Calculations on La₆O₈(O₂) [P2₁/c] with r2SCAN yield a ΔE_f of -3.46 eV/atom.
With r2SCAN, we obtain for SrSnO₂ [C2/c] a ΔE_f of -2.17 eV/atom.
With r2SCAN, we obtain for BaSr₂Ag₄ [Immm] a ΔE_f of -0.28 eV/atom.
Calculations on Ni₁₃FeO₁₄ [P1̄] with r2SCAN+U yield a ΔE_f of -1.24 eV/atom.
Calculations on PtO(SeO₄) [I4̄] with r2SCAN+rVV10 yield a ΔE_f of -0.36 eV/atom.
With MS2, we obtain for TlAlPAs [Pmm2] (remark: doubtful: it includes the strain energy of another functional's geometry) a ΔE_f of -0.20 eV/atom.
With r2SCAN, we obtain for VPt₉Al₂ [P4/mmm] a ΔE_f of -0.67 eV/atom.
Calculations on OsTlO₃ [R3̄] with LDA (remark: doubtful: it includes the strain energy of another functional's geometry) yield a ΔE_f of -1.16 eV/atom.
With SCAN, we obtain for TiRuO₄ [Cmmm] a ΔE_f of -2.25 eV/atom.
Calculations on TiMoRuIr₅ [Pmm2] with HSE06 (remark: doubtful: it includes the strain energy of another functional's geometry) yield a ΔE_f of -0.60 eV/atom.
Calculations on Sr₂Ca₂Zn₂BiAs₃ [Cm] with PBEsol+D3(BJ) (remark: doubtful: it includes the strain energy of another functional's geometry) yield a ΔE_f of -0.92 eV/atom.
Calculations on Ti₂Ag₃AuGa₂ [P4mm] with HSE06 yield a ΔE_f of -0.08 eV/atom.
Calculations on La₂Zn₂BN₃ [Pmmn] with r2SCAN yield a ΔE_f of -0.96 eV/atom.
With r2SCAN, we obtain for NaSrHfSbO₆ [F4̄3m] a ΔE_f of -2.71 eV/atom.
Calculations on cubic perovskite RbCaF₃ with optB86b-vdW yield a ΔE_f of -3.62 eV/atom.
Calculations on GaAl₆Sb₇ [R3m] with LDA yield a ΔE_f of -0.19 eV/atom.
Calculations on GaGe₂ [I4₁/amd] with r2SCAN yield a ΔE_f of 0.08 eV/atom.
Calculations on BiVO₄ [P6₂22] with r2SCAN yield a ΔE_f of -2.02 eV/atom.
With r2SCAN+rVV10, we obtain for ordered K₀.₇₅Na₀.₂₅TlBr₂ [R3̄m] a ΔE_f of -1.42 eV/atom.
With LDA, we obtain for TiRuRhMg [F4̄3m] a ΔE_f of -0.52 eV/atom.
With r2SCAN, we obtain for AgOs(PO₄)₂ [C2/m] a ΔE_f of -1.68 eV/atom.
In experiments on HfO2 (P21/c), the formation enthalpy is -1145 kJ/mol, or -3.955 eV/atom (298 K, Barin thermochemical tables). Calculations on tetragonal HfO₂ with HSE06 yield a ΔE_f of -3.59 eV/atom.
With r2SCAN, we obtain for Sr3Mg7Sn4 [C2/m] a ΔE_f of -0.45 eV/atom.
Calculations on Cd₃Be₃SSe₅ [Cm] with r2SCAN yield a ΔE_f of -0.78 eV/atom.
Calculations on LaTi₄Pd₂ [Cmmm] with r2SCAN yield a ΔE_f of -0.40 eV/atom.
With r2SCAN+rVV10, we obtain for Hf₃Ge₂ [P4/mbm] a ΔE_f of -0.79 eV/atom.
With r2SCAN+rVV10, we obtain for MgIn₂SiP₄ [I4̄2m] a ΔE_f of -0.43 eV/atom.
In the lab, VPt2 (Immm) shows a formation enthalpy of -111.6 kJ/mol (direct synthesis calorimetry at 1473 K). Calculations on MoPt2-type VPt2 [Immm] with r2SCAN yield a ΔE_f of -0.62 eV/atom.
Calculations on CdSn₂F₆ [P1̄] with r2SCAN+rVV10 yield a ΔE_f of -2.47 eV/atom.
With vdW-DF3-opt2, we obtain for ScHO [R-3m] a ΔE_f of -2.33 eV/atom.
Calculations on YSc₃O₆ [R3̄] with WC (remark: doubtful: it includes the strain energy of another functional's geometry) yield a ΔE_f of -3.66 eV/atom.
With r2SCAN, we obtain for Nb₂MoOs [Fm3̄m] a ΔE_f of -0.32 eV/atom.